[r2SCAN+rVV10] Sb₂S₃ (Pna2₁): magnetization M = 0.00 μB per atom
[r2SCAN] Pt₂AuGa (P4/nmm): magnetization M = 0.00 μB per atom
[PBE] rhombohedral Al₄C₃: mean atomic volume = 11.7 Å³ per atom [lab value: volume = 11.42 Å³/atom (diffraction)]
[r2SCAN] Cs2KTlF6 (Fm-3m): wavenumber of the softest optical phonon = -35 cm^-1
[r2SCAN] Ru₅Ir₃B₄ (P-6m2): mean atomic volume = 11.4 Å³ per atom
[PBEsol] In₃GaSb₄ (P-43m): aggregate compressional wave velocity VP = 3.626 km/s, polycrystalline transverse sound velocity = 1.981 km/s, elastic-constant Debye temperature TD = 204.9 K
[HSE06] La₂SeF₄ (R-3m): computed smallest direct gap = 4.30 eV
[r2SCAN] Pd₃SnH (Pm-3m): ΔEf = -0.37 eV atom⁻¹
[r2SCAN+U] FeVO4 (I41md): magnetization M = 0.00 μB per atom
[r2SCAN] Ti2Ag (I4/mmm), -1.5% biaxial strain in the (001) plane: density of electronic states g(E) within roughly 0.2 eV on either side of the Fermi level = 0.692 states/eV per atom, Fermi-surface average of vF = 3.385 10⁵ m/s, isotropically averaged Drude plasma energy = 4.062 eV, unscreened plasma energy in the basal plane = 3.831 eV, Drude plasma energy ħω_p along the c axis = 4.488 eV, direction-averaged ρλ = 13.51 10⁻¹⁶ Ω m²
[r2SCAN] Lu₃AuO₆ (C2/m): ρ = 10.01 g/cc, decomposition energy (negative if stable) = 8 meV/atom, cohesive energy Ec = 6.31 eV atom⁻¹
[r2SCAN+rVV10] TlGaS₃ (Cmc2₁): ρ = 5.29 g/cc, decomposition energy (negative if stable) = 146 meV/atom, cohesive energy Ec = 3.39 eV atom⁻¹
[r2SCAN+rVV10] Pd₂HgSb₂ (Pmmn): mean atomic volume = 21.5 Å³ per atom
[r2SCAN+U+rVV10] RbCrO2 (R-3m) (remark: the magnetic order is undecided): largest atomic magnetic moment = 2.52 Bohr magnetons, spontaneous magnetization = 0.68 T, FM stabilisation energy against the most favourable competing order = 0.0 meV per magnetic atom
[SevenNet-l3i5+D3(BJ) (machine-learned potential)] WMoS2Se2 (Cm), sheet, 2 layers: cleavage energy = 0.57 J/m2
[r2SCAN, averaged at 300 K] SrP₂ (P2₁/c): mean hole effective mass mh* = 0.89 m0